Simulation summary

| Crystal | Space group | Case | experimental value | Method | Remark | Result |
|---|---|---|---|---|---|---|
| orthorhombic HfGe (hafnium germanide) | Cmcm | - | HfGe (Pnma): band gap = 0 eV (metallic, no gap) | GGA-PBEsol | - | theoretical Eg 0.00 eV |
| CaMg5Sb4 | P-3m1 | - | - | r2SCAN, of the electrons alone | - | birefringence 0.113; refr. index 3.154 |
| rutile-type silicon(IV) oxide | - | +2% strain along the [110] axis, no transverse cell relaxation | unstrained SiO2 (P42/mnm): optical gap = 8.75 eV (single crystal, 290 K, optical absorption threshold) | RPBE | - | theoretical smallest direct gap 5.129 eV |
| orthorhombic NaLaSn2Se4 (sodium lanthanum tin selenide) | Fmm2 | - | - | r²SCAN | - | theoretical smallest direct gap 0.38 eV; bandgap calculated with spin–orbit coupling (SOC) 0.20 eV |
| hexagonal K5LiSe3 (potassium lithium selenide) | P-62m | under an applied pressure of 2 GPa | - | GGA-PBE | - | atomic volume 31.7 Å^3/atom |
| delafossite copper aluminum dioxide (01-12) | R-3m | - | - | r2SCAN+rVV10 | - | surface ionisation potential (IP) with the slab's exchange-correlation functional 5.05 eV; surface electron affinity (EA) from the exchange-correlation functional used for the slab 2.80 eV |
| AuAg2Pd | P-6m2 | - | - | GGA-PBEsol | - | c-axis resistivity scaling figure of merit (ρ0λ) 13.12 10⁻¹⁶ Ω m²; VRH Poisson's ratio 0.373; vL (polycrystal) 3.948 km/s; shear sound speed (polycrystalline) 1.776 km/s; Debye temperature (elastic) 235.9 K |
| cubic AlB3N4 | P-43m | shear strain of +3.38% between the [110] and [001] directions | - | GW (G₀W₀@PBE) | - | theoretical smallest direct gap 4.920 eV |
| monoclinic Sr4ScNbO8 (strontium scandium niobium oxide) | C2/m | uniaxial strain ε = +0.5% along [010] | - | GGA-PBE | - | total energy per atom referenced to zero strain 0.211 meV per atom; tension-positive uniaxial stress 1.002 GPa |
| antifluorite dilithium sulfide | - | - | - | GW (G₀W₀@PBE) | - | theoretical Eg 5.07 eV |
| orthorhombic Cs2AgClF8 | Immm | - | - | r²SCAN | - | theoretical Eg 1.87 eV |
| CuAu-ordered InGaP2 | P-4m2 | - | InGaP2 (alloy, F-43m): electron mass = 0.092 m_e (film, optically detected cyclotron resonance) | PBE+D3(BJ) | - | electron band mass 0.08 m0 |
| zinc-blende ZnTe | - | uniaxial strain ε = +1% along [111] | - | GGA-PBEsol | doubtful | mean transverse normal strain -0.190 % |
| Na2GeO3 | Cmc21 | - | - | GW (G₀W₀@r2SCAN) | - | theoretical Eg 6.26 eV |
| hexagonal Sc2O2S (scandium oxysulphide) | P6_3/mmc | - | formation enthalpy = -1828 kJ/mol, or -3.789 eV/atom (hexagonal, 298 K) | r²SCAN | - | E_form -3.34 eV per atom |
| cubic Ag (metallic silver) | Fm-3m | - | plasma energy = 8.9 eV (Drude fit to optical data) | AM05 | - | D(E) averaged from about 0.2 eV below to about 0.2 eV above EF 0.257 states/eV per atom; Fermi velocity averaged over the Fermi surface 14.50 10⁵ m/s; polarization-averaged intraband plasma energy 9.300 eV; orientationally averaged ρλ figure of merit 8.377 10⁻¹⁶ Ω m² |
| φ-AgIn2 | I4/mcm | - | - | GGA-PBEsol | - | D(E) averaged from about 0.4 eV below to about 0.4 eV above EF 0.379 states/eV per atom |
| tetragonal CeCuAs2 (cerium copper arsenide) | P4/nmm | - | - | GGA-PBEsol | - | f → unoccupied band transition energy within Hubbard-I 1.9 eV |
| monoclinic PbTh3O7 (lead thorium oxide) | P2_1/m | - | - | r²SCAN | - | theoretical smallest direct gap 3.63 eV |
| Cs3KBr4 | Pm-3m | - | - | PET-OMAD-S (machine-learned potential) | - | atomic volume 44.2 Å^3/atom |
| CuGa | P213 | - | - | r2SCAN, from the optical spectrum | - | free-carrier plasma frequency ωp 4.21 eV |
| cubic BaVO3 | - | - | - | r²SCAN | - | compression modulus 187 GPa |
| löllingite (iron diarsenide) | - | - | - | PET-MAD-S 1.6 (machine-learned potential) | - | mean phonon thermal conductivity κph at a temperature of 300 K 36.60 W/m-K; mean κ_lat of the monoisotopic crystal at T = 300 K 36.88 W/m-K |
| orthorhombic Rb2PbO3 (rubidium lead oxide) | Cmc2_1 | - | Rb2PbO3 (Pnma): density = 5.84 g/cm³ (single crystal, X-ray density, X-ray diffraction) | r2SCAN+rVV10 | - | mass per unit volume 5.91 g/cm³; energy relative to competing phases -42 meV per atom; cohesive energy 3.62 eV per atom |
| cubic nickelous oxide | - | - | Néel temperature = 523 K | r2SCAN linear response, Monte Carlo | - | AFM transition temperature T_N from linear-response Jij 434 K |
| hexagonal LiISe3 | P6_3 | - | - | SevenNet-0 (machine-learned potential) | - | atomic volume 45.9 Å^3/atom |
| ScHfI6 | R3 | - | - | r2SCAN+rVV10 | - | E_form -1.16 eV per atom |
| orthorhombic CsCu2Br3 (cesium copper bromide) | Cmcm | - | optical gap = 3.89 eV (powder, photoluminescence excitation peak at room temperature) | HSE | - | theoretical smallest direct gap 3.07 eV |
| orthorhombic ordered Sn0.5Ge0.5O2 | Cmmm | - | - | GGA-PBEsol | - | lowest ω_opt(Γ) (< 0 if imaginary) 116.3 cm^-1; mean phonon thermal conductivity κph at a temperature of 300 K 29.92 W/m-K; mean κ_lat of the monoisotopic crystal at T = 300 K 31.05 W/m-K |
| tetragonal Li2NiZrO4 (lithium nickel zirconium oxide) | P4/mmm | - | - | GGA-PBE | - | theoretical Eg 0.34 eV |
| KMnMoCl6 | Pmc21 | - | - | r2SCAN+U+rVV10 | - | atomic volume 27.6 Å^3/atom |
| orthorhombic Li2SrGe (lithium strontium germanide) | Pmmn | (011) slab | - | GGA-PBE | - | E_vac − EF 2.22 eV |